| Formula | Symmetry | System | Theory | Remark | Result | measured |
|---|---|---|---|---|---|---|
| V$_{2}$O$_{3}$F$_{3}$ | P1, #1 | - | r²SCAN+U | - | CBM effective mass 5.60 mₑ | - |
| lanthanum dicarbide | Immm, #71 | - | rev-vdW-DF2 | - | atomic volume 16 Å^3/atom | LaC2 (I4/mmm): volume 16.95 Å³/atom (diffraction) |
| HfCoC | P$\bar{6}$2m, #189 | - | r2SCAN meta-GGA | - | magnetic moment per atom 0.0 μB per atom | - |
| GeV$_{2}$O$_{4}$ | Fd$\bar{3}$m, #227 | - | r2SCAN meta-GGA | - | crystal density 5.35 g/cm3; energy above the convex hull of competing phases 155 meV per atom; E$_{coh}$ per atom 5.65 eV per atom | - |
| FeTiTaO$_{6}$ | P4$_{2}$nm, #102 | - | r²SCAN+U | - | bulk modulus 227 GPa | - |
| potassium hexaiodorhenate | P2$_{1}$/c, #14 | - | r²SCAN+rVV10 | - | highest phonon frequency ω$_{max}$ 174 1/cm; frequency of the uppermost LO branch as q → 0 173 1/cm; DOS-weighted average phonon frequency ω$_{av}$ 86 1/cm; Debye temp. (from avg. phonon frequency) 165 K; largest phonon band gap 18 1/cm; zero-point energy (ZPE) 16.0 meV per atom | - |
| ZrTeSe4 | C2/m | - | r²SCAN+rVV10 | - | CBM effective mass 0.22 mₑ | - |
| In$_{2}$AlP$_{3}$ | I$\bar{4}$m2, #119 | - | r2SCAN meta-GGA | without LO-TO splitting | maximum zone-center phonon frequency (no LO-TO splitting) 414 1/cm | - |
| α-WB | I41/amd | - | r²SCAN+D4 | - | atomic volume 10 Å^3/atom | volume 10.27 Å³/atom (diffraction) |
| 4H-tin disulfide | P6$_{3}$mc, #186 | - | vdW-DF-cx | - | crystal density 4.44 g/cm3; energy above the convex hull of competing phases -48 meV per atom | SnS2 (P-3m1): density 4.5 g/cm³ (288 to 298 K) |
| CdRh$_{2}$O$_{4}$ | Fd$\bar{3}$m, #227 | - | a model fitted to full electron-phonon transport (PBEsol, on bands fitted to HSE06's) | - | optimized power factor S²σ for electron doping (directional mean, model calibrated on full matrix elements) 36 μW/(cm K²) | - |
| BaCaMgSbAs | Cmc2$_{1}$, #36 | - | r²SCAN+rVV10 | - | spontaneous polarisation 21.1 μC/cm²; upper bound on the polarization switching barrier 50.0 meV per atom; upper limit on the depth of the polar energy well 50.0 meV per atom; upper bound on the ideal switching field 19.9 MV/cm; excess energy of the non-polar reference phase over the polar crystal 50.0 meV per atom | - |
| PdTe2 | Pa-3 | - | r2SCAN meta-GGA | - | bulk modulus 76 GPa | PdTe2 (trigonal layered CdI2-type, P-3m1): bulk modulus 59 GPa (powder, 300 K, high-pressure XRD) |
| AgMgCl$_{4}$ | P2$_{1}$/c, #14 | - | r²SCAN+rVV10 | - | largest spin magnetic moment in an atom-centered sphere 0.37 μB; ΔE (lowest non-altermagnetic order minus lowest altermagnetic order) -7.5 meV per magnetic atom | - |
| ordered Ga$_{0.5}$Al$_{0.5}$Sb | I$\bar{4}$2d, #122 | - | r²SCAN+rVV10 | - | electron effective mass in the ab plane 0.17 mₑ; electron effective mass along the c axis 0.18 mₑ | - |
| CdIn$_{2}$Se$_{3}$S | P1, #1 | - | r²SCAN+rVV10 | - | distance to the convex hull 17 meV per atom; E$_{coh}$ per atom 3.27 eV per atom; crystal density 5.21 g/cm3 | - |
| ordered In$_{0.125}$Ga$_{0.75}$Al$_{0.125}$ | Amm2, #38 | - | r2SCAN meta-GGA | - | real dielectric function ε$_{1}$(633 nm) -50; imaginary dielectric function ε$_{2}$(633 nm) 21 | - |
| Sr$_{2}$MgIr$_{3}$Ga$_{4}$ | P$\bar{4}$m2, #115 | - | r2SCAN meta-GGA | metallic, and in good metals electrons carry most of the heat | B/G 3.49; longitudinal elastic wave velocity (v$_{l}$) 3.95 km s⁻¹; transverse elastic wave velocity v$_{t}$ 1.80 km s⁻¹; mean sound speed 2.03 km s⁻¹; θ$_{D}$ 223 K; minimum phonon thermal conductivity 0.57 W/(m K) | - |
| barium bismuth oxyborate | C2/m, #12 | point defect O$_\text{i}^{×}$, 42-atom cell | HSE06 hybrid DFT | - | calculated widest band gap in the vicinity of the Fermi level 4.100 eV; calculated HOMO-LUMO gap 4.100 eV | - |
| Na2H4Te2O7 | P-1 | electrons | HSE06 + SOC | - | Seebeck coefficient at 900 K and a carrier concentration of 1e+18 cm⁻³ -764 uV/K; Seebeck coefficient at 900 K and a carrier concentration of 1e+19 cm⁻³ -565 uV/K; Seebeck coefficient at 900 K and a carrier concentration of 1e+20 cm⁻³ -367 uV/K; Seebeck coefficient at 900 K and a carrier concentration of 1e+21 cm⁻³ -168 uV/K | - |
| Pd$_{2}$PtAg$_{9}$ | P4/mmm, #123 | - | r2SCAN meta-GGA | - | volume-normalised absorption cross-section of a small spherical particle in water over 400–700 nm 26 μm²/μm³; volume-normalised absorption cross-section of a small spherical particle in water over 700–1350 nm 5.3 μm²/μm³ | - |
| Ti2NH | P3m1 | - | r2SCAN meta-GGA | - | H quadrupolar coupling constant C$_{Q}$ (absolute value) 0.023 MHz; highest zero-field quadrupole resonance frequency of the H nuclei 0.018 MHz | - |
| Sc3SnCN | P-3m1 | - | r2SCAN meta-GGA | - | density of states at the Fermi level 0.33 per eV per atom | - |
| YScSe3 | R3 | - | r²SCAN+rVV10 | - | distance to the convex hull 38 meV per atom; E$_{coh}$ per atom 5.38 eV per atom; crystal density 4.63 g/cm3 | - |
| HfTi4S10 | C2/m | -0.8% biaxial strain in the (001) plane | r²SCAN+rVV10 | - | lowest optical phonon frequency at Γ (imaginary shown as negative) -42.74 1/cm | - |
| K$_{5}$AuO$_{2}$I$_{2}$ | Pbam, #55 | - | r²SCAN+rVV10 | - | B/G 1.60; longitudinal elastic wave velocity (v$_{l}$) 3.45 km s⁻¹; transverse elastic wave velocity v$_{t}$ 2.02 km s⁻¹; mean sound speed 2.24 km s⁻¹; θ$_{D}$ 222 K; minimum phonon thermal conductivity 0.46 W/(m K) | - |
| Ba$_{2}$Sn(OH)$_{8}$ | P2$_{1}$/c, #14 | tin-119 Mössbauer spectra | r2SCAN meta-GGA | - | Sn Mössbauer isomer shift with respect to CaSnO$_{3}$ or SnO$_{2}$ 0.10 mm/s; quadrupole splitting (QS) at the Sn site 0.43 mm/s; V$_{zz}$ at the Sn nucleus -4.72 ×10²¹ V/m²; electric field gradient asymmetry η at the tin nucleus 0.78 | - |
| Ag$_{4}$SF$_{4}$ | C2/m, #12 | - | HSE06 hybrid DFT | - | calculated energy band gap 0.0 eV | - |
| amorphous HfSiO$_{4}$ with a crystalline Zn$_{3}$Ru overlayer, with 4.5 O/nm² at the interface | - | - | r2SCAN meta-GGA | a learned potential made the glass | Φ$_{m}$ of the separated electrode 4.652 eV; work per unit area to separate the interface without relaxation 1.953 J/m² | - |
| Ca$_{4}$Hf$_{4}$O$_{11}$ | Pm, #6 | - | r2SCAN meta-GGA | - | one-dimensional rms displacement of Ca atoms at 298 K 0.089 Å; one-dimensional rms displacement of Hf atoms at 298 K 0.059 Å; one-dimensional rms displacement of O atoms at 298 K 0.088 Å | - |
| C12H10BiI3N2 | P-1 | - | r²SCAN+rVV10 | - | distance to the convex hull 204 meV per atom; E$_{coh}$ per atom 4.78 eV per atom; crystal density 3.08 g/cm3; formation enthalpy with spin-orbit coupling -0.045 eV per atom | - |
| CuAlSeS | Cc | - | r2SCAN meta-GGA | - | one-dimensional rms displacement of Cu atoms at 0 K 0.053 Å; one-dimensional rms displacement of Al atoms at 0 K 0.052 Å; one-dimensional rms displacement of Se atoms at 0 K 0.041 Å; one-dimensional rms displacement of S atoms at 0 K 0.050 Å | - |